Li2Mn3V2Cl12 (space group C2/m) by DFT-PBE -> largest site-resolved magnetic moment 4.31 Bohr magnetons, μ_0M_s 0.26 T, energy of the lowest non-ferromagnetic order relative to the ferromagnetic state -39 meV per magnetic atom
Cd2P3Cl (space group C2/c) by DD-r2SCANH with spin-orbit coupling -> calculated energy gap 2.14 eV [expt.: band gap = 1.87 eV (powder)]
tetragonal Zn₂SeTe (space group P4̄m2), uniaxial [001] strain of +1% by DFT-PBEsol -> harmonic mean of the directional hole effective masses 0.184 m₀, E_strain 0.223 meV atom⁻¹, uniaxial stress (tension positive) 0.459 GPa
Hf2TaC3 (space group P-3m1) by DFT-PBEsol -> elastic stiffness c33 539.4 GPa, elastic stiffness c44 234.2 GPa, Poisson's ratio (Voigt–Reuss–Hill average) 0.199, longitudinal wave velocity of the polycrystalline aggregate 6.500 km/s, speed of sound (shear waves, polycrystal) 3.983 km/s, θ_D^el 575.9 K
triclinic (PHI₃)(PO₂I₂) (space group P1) by DFT-HSE06 -> calculated minimum direct energy gap 2.59 eV
orthorhombic Pb₄IF₇ (space group Cmcm) by DFT-r2SCAN -> calculated energy gap 3.44 eV
cubic PaHfRu₂ (space group Fm3̄m) by DFT-r2SCAN (remark: the magnetic order is undecided) -> magnetic moment 0.12 μ_B/atom
trigonal Ba₃Ir₂Ga (space group P3̄1m) by DFT-r2SCAN -> calculated energy gap 0.00 eV
LaPb3 (space group Pm-3m), at 8 GPa by DFT-PBEsol -> Poisson's ratio (Voigt–Reuss–Hill average) 0.316, longitudinal wave velocity of the polycrystalline aggregate 3.413 km/s, speed of sound (shear waves, polycrystal) 1.771 km/s, θ_D^el 199.2 K
NiPt7GeSi7 (space group Pm) by DFT-PBE -> calculated energy gap 0.00 eV
Sn2SiGeO8 (space group Immm), +3% biaxial strain in the (001) plane by PBE0@PBE -> calculated energy gap 2.76 eV
ZrS2, sheet by GFN1-xTB (tight binding) -> calculated E_g (direct) 1.125 eV
monoclinic H₂Cl₂O₅ (space group P2₁/m) by r2SCAN+D4 -> ΔH_f -0.24 eV per atom
hexagonal LiSrBi (space group P6₃/mmc) by r2SCAN+rVV10 -> calculated energy gap 0.99 eV
ThICl3 (space group I212121) by DFT-HSE06 -> calculated minimum direct energy gap 4.00 eV
Si2CO2 (space group I-4m2), sheet, 3 layers by DFT (LDA) -> cleavage energy E_cl 0.24 J/m2